Calculated properties

When IrZn2 (#63) (element: Zn) is calculated with PBEsol, harmonic, the ratio of upper to lower edge frequency of the lowest phonon band gap (PBEsol, 1 if no gap) is 1, the E_ZPE from PBEsol phonons is 28.5 meV atom⁻¹, the vibrational entropy at 298 K (PBEsol) is 104.7 J/(mol K), the PBEsol zinc phonon band center is 172 cm⁻¹, the mean force constant of Zn (PBEsol) is 123 N/m and the PBEsol rms displacement of Zn along one axis at 0 K is 0.0412 Å.
When Pt2CdZn (#123) is calculated with PET-MAD, harmonic, at constant volume, on a structure that the potential relaxed and DFT didn't, the harmonic heat capacity at 298 K by a learned potential is 96.4 J/(mol K).
When galena (PbS) (Fm-3m) (started as rocksalt) is calculated with LDA, the linear CTE α_avg (300 K) is 15.99 ppm/K, the Grüneisen constant γ at 300 K is 2.031, the isobaric heat capacity at 300 K is 49.48 J/(mol K) and the standard entropy at 298.15 K is 85.10 J/(mol K). Measurements on it find a linear thermal expansion coefficient of 20.3 10⁻⁶/K (cubic), a Grüneisen parameter of 2 (NaCl type), a heat capacity of 49.4 J/(mol K) and a standard entropy of 91.2 J/(mol K) (298.15 K, evaluated compilation).
We ran PET-OMAD-S (machine-learned potential) on rutile GeO2 and found that its softest optical mode frequency at q = 0 (negative if unstable) is 125.3 cm⁻¹, its linear CTE α_avg (300 K) is 5.369 ppm/K, its CTE perpendicular to c at 300 K is 6.975 ppm/K, its αc at 300 K is 2.156 ppm/K, its Grüneisen constant γ at 300 K is 1.162 and its isobaric heat capacity at 300 K is 52.50 J/(mol K). Measurements on it find a linear thermal expansion coefficient of 4.51 10⁻⁶/K (tetragonal, 300 K, directional average), a linear thermal expansion coefficient of 6.1 10⁻⁶/K (rutile, in the basal plane, 298 K), a linear thermal expansion coefficient of 1.61 10⁻⁶/K (tetragonal, along c, 300 K), a Grüneisen parameter of 1.166 (rutile, 293 K, thermal, from Hill average bulk modulus, ultrasonic pulse) and a heat capacity of 50.166 J/(mol K) (tetragonal, 298 K).